## ordered Cd0.2Zn0.8Se (R3m, rhombohedral)
r2SCAN results
calculated bandgap: 1.4 eV
experimental value: Cd0.2Zn0.8Se (alloy, zincblende, F-43m): band gap 2.37 eV (film, 300 K, spectroscopic ellipsometry)

## As1 Ca1 La1 Te1 (P42/mmc, tetragonal)
HSE06 results
calculated bandgap: 0.8 eV

## Ca2PaScP4 (P2/m)
HSE06 results
calculated bandgap: 0.8 eV

## K2CrH5 (P4/mmm)
r2SCAN results
calculated bandgap: 2.7 eV

## NiSnF6·6H2O (R-3, rhombohedral)
HSE06 results
calculated bandgap: 5.3 eV

## Co1 Mg1 O3 (Pnma, orthorhombic)
HSE06 results
calculated bandgap: 1.3 eV

## La1 Pb1 Pd1 (10-10) (P-62m, hexagonal), 20.1 Å film
HSE06 results
calculated bandgap: 0.0 eV

## Se1 Te1 (C2/m, monoclinic)
MN12-SX results
calculated bandgap: 0.0 eV
experimental value: Se0.5Te0.5 (alloy, P3121): optical gap 0.75 eV (approximate, nominal composition, optical absorption)

## Ba1 O6 P1 Rh1 (P-31c, trigonal)
HSE06 results
calculated bandgap: 0.0 eV

## orthorhombic SiP (Cmc21)
PBE results
remark: it relaxed far from the starting structure
calculated bandgap: 1.8 eV
experimental value: band gap 1.71 eV

## Cs2NaTlF6 (Fm-3m)
LDA results
calculated bandgap: 3.6 eV

## MnSnVF6 (P-31c)
HSE06 results
calculated bandgap: 2.9 eV

## Ga1 H6 Pb1 Tl1 (P3m1, trigonal)
MGGAC results
calculated bandgap: 1.8 eV

## BaMnCO3F2 (P63/m), spins ferromagnetic
PBE0-1/3 results
calculated bandgap: 7.4 eV

## La3O3Se (R-3)
HSE06 results
calculated bandgap: 0.7 eV

## ordered Na0.75Li0.25At (Cmmm, orthorhombic)
HSE06 results
calculated bandgap: 3.4 eV

## Ir1 Mg2 Ni1 O6 (P21/c, monoclinic)
HSE06 results
calculated bandgap: 0.8 eV

## Au2 Mg1 Y3 (P4/mmm, tetragonal)
r2SCAN results
calculated bandgap: 0.0 eV

## As2 Cs2 Si1 (Ibam, orthorhombic)
HSE06 results
calculated bandgap: 1.8 eV

## Co2 Cr1 Te6 (R3, rhombohedral)
HSE06 results
calculated bandgap: 0.0 eV

## C22H24Cl2N2O4 (P-1, triclinic)
HSE06 results
calculated bandgap: 2.6 eV

## Ir1 Li1 Sn1 Ti1 (F-43m, cubic)
AM05 results
calculated bandgap: 1.0 eV

## K2PaF6 (P-62m)
HSE06 results
calculated bandgap: 3.1 eV

## LiAlSi2O6·H2O (P1, triclinic)
HSE06 results
calculated bandgap: 6.8 eV